| crystal | symmetry | system | method | remark | result | measured |
|---|---|---|---|---|---|---|
| V2O3(SeO4)2 | C2/c | F on O's site, site 8f at 0.15 0.12 0.91 | DFT-HSE06 | - | ε(0/+) − Ev 1.85 eV; donor ionization energy (0/+) 1.89 eV | - |
| monoclinic Ca2Mn2Si4O11(OH)4·2H2O | C2 | - | r2SCAN+U | - | Vzz(Ca) 1.94 ×10²¹ V/m²; Ca quadrupolar asymmetry parameter ηQ 0.97; absolute value of eQV_zz/h at the calcium nucleus 1.91 MHz; highest-frequency Ca NQR line 0.368 MHz; Vzz(Mn) 2.15 ×10²¹ V/m²; Mn quadrupolar asymmetry parameter ηQ 0.95 | - |
| monoclinic GeSbSe | C2/m | - | r2SCAN+rVV10 | - | dE_g/dP -124 meV/GPa; calculated band gap volume deformation potential 2.90 eV; calculated direct-gap volume deformation potential aV 0.16 eV; bulk modulus 23.4 GPa | - |
| orthorhombic Zn2TaN3 | Cmc21 | - | r2SCAN+rVV10 | - | density 7.87 g cm⁻³; formation energy ΔEcp relative to the most competing phases 6 meV atom⁻¹; crystal binding energy relative to isolated atoms 5.07 eV atom⁻¹ | - |
| (111)-oriented cubic NiGaAl surface | F-43m | nonmagnetic calculation | DFT-r2SCAN | - | E_surf 1.40 J m⁻² | - |
| rhombohedral CaBi2Te4 | R-3m | - | rev-vdW-DF2 | - | ΔHf -0.62 eV atom⁻¹ | - |
| tetragonal Ag3IrO4 | P4122 | - | DFT-r2SCAN | - | 4d-projected electron count per Ag site in the occupied bands 9.8; centroid of the occupied Ag 4d PDOS (E_VBM = 0) -3.04 eV; 5d-projected electron count per Ir site in the occupied bands 6.4; centroid of the occupied Ir 5d PDOS (E_VBM = 0) -4.08 eV; 2p-projected electron count per O site in the occupied bands 4.9; centroid of the occupied O 2p PDOS (E_VBM = 0) -4.26 eV | - |
| monoclinic Ba2CoSi2O7 | C2/c | at 600 kelvin | r2SCAN+U | - | frequency at 50% cumulative lattice thermal conductivity 49 cm-1; frequency at 90% cumulative lattice thermal conductivity 234 cm-1 | - |
| monoclinic Mo4SnSTe9 | Cm | - | rVV10 | - | volume 27.6 Å³/atom | - |
| Ag2CdSnTe3Se | Cm | - | r2SCAN+rVV10 | - | net magnetization 0.00 μ_B/atom | - |
| Nb3MoMn8 | P1 | - | DFT-r2SCAN | - | maximum local spin magnetic moment μ_spin within a sphere 2.94 Bohr magnetons | - |
| hexagonal Ba3Rh2WO9 | P63/mmc | - | DFT-r2SCAN | - | static relative permittivity 19.8 | - |
| InCrF6 | R-3 | - | r2SCAN+U and HSE06 | - | clamped-ion dielectric permittivity ε(∞) 2.33; ionic dielectric constant 3.04; refr. index 1.53; double refraction 0.019; sub-bandgap reflectance 0.043; electronic polarizability 7.67 Å³ per formula unit | - |
| Co in place of Ti at the interface of C49-TiSi2(010) on Si0.5Ge0.5(001) | - | 1.62×10¹⁴ per cm² | DFT-r2SCAN | another sort of site lies lower; an idealized interface; this method failed its lab check | n-type Schottky barrier ΦBn 0.36 eV; p-type SBH 0.23 eV | - |
| La3LuSe6 | Pnnm | - | rVV10 | - | volume 28.1 Å³/atom | volume = 26.68 Å³/atom (193 K, diffraction) |
| rutile TiO2 | P42/mnm | Fe on Ti's site, in the growth that favours it most | r2SCAN with HSE06 band edges | further charges may be stable | E_form at the VBM (q = +3) 0.14 eV; E_form at the VBM (q = +1) 0.06 eV; E_form at the VBM (q = 0) 1.04 eV; E_form at the VBM (q = -1) 2.16 eV; E_form at the VBM (q = -2) 4.71 eV | - |
| trigonal MnTeSe | P3m1 | - | r2SCAN+rVV10 | - | net magnetization 1.03 μ_B/atom | - |
| orthorhombic HfZr2N4 | Cmcm | - | r2SCAN shifted to the HSE06 gap | - | calculated offset of the absorption onset above the band gap 0.80 eV; optical absorption edge at 10 μm⁻¹ (direct transitions only) 1.84 eV; direct optical absorption coefficient α at λ = 589 nm 20 per μm; ideal solar cell efficiency for a 0.5 μm thick absorber with direct absorption only 12.7 % | - |
| rhombohedral Ni3Si4 | R-3m | interstitial O atom (O_i) | DFT-r2SCAN | with the framework broken | E_bind (single O interstitial) 1.52 eV | - |
| SbPS | P1 | - | r2SCAN+rVV10 and r2SCAN | - | highest electromechanical coupling k² in the thickness-shear mode 10.5 %; maximum clamped-film piezoelectric constant e31,f 0.47 C/m2; maximum thin-film energy harvesting figure of merit 1.9 GPa | - |
| tetragonal MgRh3Zn4 | P4/mmm | - | DFT-r2SCAN | - | volume 13.8 Å³/atom | - |
| Zr2TiTe6 | C2/m | - | r2SCAN+rVV10 | - | Vzz(Zr) -4.48 ×10²¹ V/m²; Zr quadrupolar asymmetry parameter ηQ 0.05; absolute value of eQV_zz/h at the zirconium nucleus 19.1 MHz; highest-frequency Zr NQR line 5.71 MHz; Vzz(Ti) -2.44 ×10²¹ V/m²; Ti quadrupolar asymmetry parameter ηQ 0.08 | - |
| orthorhombic LaSi2P6 | Cmc21 | - | DFT-r2SCAN | - | shear modulus μ 41 GPa; Young's modulus 101 GPa | - |
| rhombohedral SrGe2 | R-3m | neutral Sr-site vacancy (VSr), 24-atom host supercell | DFT (LDA) | - | calculated ε(lowest unoccupied) − ε(highest occupied) 0.000 eV | - |
| orthorhombic CaIn2S4 | Cccm | - | r2SCAN shifted to the HSE06 gap | - | index of refraction along a at a wavelength of 589 nm 2.66; refractive index nb at 589 nm 2.43; refractive index along the c axis at 589 nm 2.42 | - |
| vertical In2Se3-oct/GaSe heterostructure of monolayers | - | - | r2SCAN+rVV10 | - | interfacial binding energy (Eb) 12.50 meV Å⁻²; interlayer separation 3.502 angstrom; interface dipole 0.161 eV | - |
| Eu2Pd3AuGa4 | P-4m2 | - | DFT-r2SCAN | the magnetic order is undecided | net magnetization 0.00 μ_B/atom | - |
| cubic Sc3Sb | Pm-3n | - | DFT-r2SCAN | - | lowest zone-centre optic mode frequency (negative when imaginary) 90.79 cm-1 | - |
| monoclinic Li2NpS3 | C2/m | - | DFT-r2SCAN | - | E_hull 0.0 meV atom⁻¹; crystal binding energy relative to isolated atoms 4.45 eV atom⁻¹; density 4.79 g cm⁻³; spin-orbit-corrected formation energy per atom -1.719 eV atom⁻¹ | - |
| YSb3Te6 | P21/m | - | DFT-r2SCAN | - | net magnetization 0.00 μ_B/atom | - |
| tetragonal Y2Pt4AlSn3 | P-4m2 | - | DFT-r2SCAN | - | ε2 at 3 eV excluding the intraband (Drude) term 10; ε2 at 5 eV excluding the intraband (Drude) term 7.2 | - |
| hexagonal CaPd2Ag3 | P6/mmm | - | DFT-r2SCAN | - | R(450 nm) 40 %; R(550 nm) 50 %; R(633 nm) 56 %; R(650 nm) 57 % | - |